Computed values

crystal & space group & system & observed & theory & remark & result \\
\hline
SrAg$_3$Mn$_4$O$_{12}$ & Im$\bar{3}$, no. 204 & - & - & r²SCAN+U & - & ε$_2$^inter(0.5 eV) 18; ε$_2$^inter(0.75 eV) 16; ε$_2$^inter(1 eV) 8.9; ε$_2$^inter(1.25 eV) 4.5; ε$_2$^inter(1.5 eV) 3.9; ε$_2$^inter(2 eV) 4.4 \\
ZrCuGa & Imm2, no. 44 & - & - & DFT-r2SCAN & - & mean net atomic charge of Zr from Bader analysis 1.49 e; mean net atomic charge of Cu from Bader analysis -0.77 e; mean net atomic charge of Ga from Bader analysis -0.72 e \\
La$_3$Tl & Pm$\bar{3}$m, no. 221 & - & - & DFT-r2SCAN & - & CIE 1976 lightness 85; redness (a*) -3; CIE b* 4; CIELAB chroma C* 5 \\
RbSc$_5$Te$_8$ & C2/m, no. 12 & at 600 K & - & r²SCAN+rVV10 & - & κ-weighted median phonon group velocity for transport along the least conductive direction 1.1 km s⁻¹; τ$_{median}$ of heat carriers along the axis of smallest κ 6.8 ps \\
Be2SnSiAs4 & I-4 & - & - & DFT-r2SCAN & - & root-mean-square displacement of Be along one axis at 298 K 0.095 angstrom; root-mean-square displacement of Sn along one axis at 298 K 0.084 angstrom; root-mean-square displacement of Si along one axis at 298 K 0.081 angstrom; root-mean-square displacement of As along one axis at 298 K 0.080 angstrom \\
γ-Ba$_4$Ta$_2$O$_9$ & P6$_3$/m, no. 176 & (0001) facet & - & DFT-r2SCAN & may be polar & surface energy γ 1.29 J m-2 \\
VO$_2$F & P2/c, no. 13 & (10$\bar{1}$) facet & - & r²SCAN+rVV10 & - & surface energy γ 0.20 J m-2 \\
BiPaS$_4$ & P2/m, no. 10 & - & - & r²SCAN+rVV10 shifted to the HSE06 gap & - & long-wavelength refractive index 2.74; ion-clamped dielectric constant 7.50; refractive index n (λ = 589 nm) 3.00; birefringence in the long-wavelength limit 0.512; double refraction for 589 nm light 0.676; optical absorption edge at 1 μm⁻¹ (direct transitions only) 2.79 eV \\
Ti$_{15}$FeC$_{16}$ & Im$\bar{3}$m, no. 229 & - & - & DFT-r2SCAN & - & modulus of rigidity (G) 191 GPa; modulus of elasticity 461 GPa \\
Ca$_3$Ga$_2$ & C2/c, no. 15 & - & - & DFT-r2SCAN & metallic, and in good metals electrons carry most of the heat & B/G 1.88; longitudinal wave speed c$_L$ 4.39 km s⁻¹; S-wave velocity V$_S$ 2.45 km s⁻¹; v$_m$ 2.72 km s⁻¹; characteristic Debye temperature Θ 270 K; minimum phonon thermal conductivity 0.57 W m-1 K-1 \\
Mg$_6$PtAg$_5$ & Cmmm, no. 65 & - & - & DFT-r2SCAN & - & unscreened Drude plasma frequency ħω_p 7.44 eV; minimum unscreened plasma energy over polarizations 7.25 eV; ħω of the lowest plasmon 8.08 eV; −ε$_1$/ε$_2$ at 633 nm 1.1; solar absorptivity of the opaque material 18 %; visible transmittance T$_{vis}$ at a film thickness of 10 nm 27 % \\
RbNa$_2$Sc$_3$S$_6$ & Cm, no. 8 & on the lattice of RbNa2Sc3Se6 & - & PET-OMAD-S (machine-learned potential) & doubtful: a control may not isolate what it is meant to, or may not be quite as described & min. optical phonon freq. at Γ (imag. as negative) 57.10 cm⁻¹ \\
Mg$_3$VO$_4$ & Cmmm, no. 65 & - & - & r²SCAN with spin–orbit coupling & - & μ$_{orb}$ of V (spins ∥ b) -0.021 μB; V orbital moment for magnetization along the a axis -0.022 μB \\
Zn$_3$TeSe$_2$ & Cc, no. 9 & - & - & r²SCAN+rVV10 and r²SCAN & - & frequency of the strongest Raman-active phonon 178 cm⁻¹; percentage share of the strongest Raman line in the spectrum's area 25; Raman efficiency (strongest line) 78 ×10⁻⁹ per cm per sr; total Raman efficiency S$_{tot}$ 310 ×10⁻⁹ per cm per sr; average electronic dielectric constant 6.94 \\
rutile SnO2 & P42/mnm & - & volume 11.92 Å³/atom (diffraction) & optB88-vdW & - & volume per atom 12.7 Å³/atom \\
Zn$_2$SnSe$_4$ & I$\bar{4}$2m, no. 121 & at 600 K & - & r²SCAN+rVV10 & - & phonon frequency below which 50% of the heat is carried 36 cm⁻¹; phonon frequency below which 90% of the heat is carried 71 cm⁻¹ \\